Measured properties

composition, source, volume of the unit cell [Å³]
"TaS2 (Fmm2, Z = 4, diffraction)", measured, 420.8
"MnC5BrO5 (Pnma, Z = 4, 100 K, diffraction)", measured, 795.7
"Al13Co4 (Pmn21, 102 atoms per cell, diffraction)", measured, 1455
"YVO3 (Pnma, Z = 4, 295 K, synchrotron powder diffraction)", measured, 224
"HoPt3 (Pm-3m, Z = 1, diffraction)", measured, 66.82
"CaCO3 (Pnma, 20 atoms per cell, diffraction)", measured, 250.4
"CrO2 (P42/mnm, 6 atoms per cell, powder XRD)", measured, 56.97
"Ca(FeAs)2 (I4/mmm, Z = 2, powder X-ray diffraction)", measured, 177
"NdZn (CsCl type, Pm-3m, Z = 1, 298 K)", measured, 49.31
"SrSi2Ag2 (I4/mmm, 10 atoms per cell, diffraction)", measured, 201.1
"CeNiGa (P-62m, Z = 3)", measured, 166.5
"MnS (α, cubic, Fm-3m, 8 atoms per cell)", measured, 143.1
"K2MgF4 (I4/mmm, Z = 2, 298 K, powder X-ray diffraction)", measured, 207.9
"GdAl8SiAu4 (I4/mmm, Z = 4, X-ray diffraction)", measured, 1023
"C3H8O4NCl (P21/c, Z = 4, 293 K, diffraction)", measured, 660.3
"Ca3Mn2Ge3O12 (I41/a, 160 atoms per cell, diffraction)", measured, 1868
"Ba4Ta2O9 (P63/m, Z = 2, diffraction)", measured, 534.9
"PbS (rock-salt, Fm-3m, 8 atoms per cell, 298 K)", measured, 206.4
"Sr2IN (R-3m, hexagonal axes, Z = 3, 150 K, diffraction)", measured, 320.2
"NpFe4P12 (filled skutterudite, Im-3, 34 atoms per cell)", measured, 469.1
"FeAgSe2O6 (Pna21, Z = 4, diffraction)", measured, 558.2
"Na6S2ClO8F (Fm-3m, Z = 4, diffraction)", measured, 1021
"Na5ErW4O16 (I41/a, 104 atoms per cell, 300 K, diffraction)", measured, 1478
"Ag3SNO3 (P213, Z = 4, diffraction)", measured, 498.5